DFT results

| compound | symmetry | experiment | functional | remark | net magnetic moment [μB/atom] |
|---|---|---|---|---|---|
| Be5Te4Se | I-4m2 | - | r2SCAN+rVV10 | - | 0.00 |
| MnAg$_{4}$Au$_{3}$ | No. 12 | - | r2SCAN meta-GGA | - | 0.00 |
| BeMn$_{3}$Se$_{4}$ | No. 160 | - | DFT (PBEsol) | not the ground state | 1.81 |
| MnCoGe | No. 189 | MnCoGe (Pnma): saturation moment per atom 1.387 μB (polycrystal, 5 K, SQUID magnetometry) | r2SCAN meta-GGA | - | 1.56 |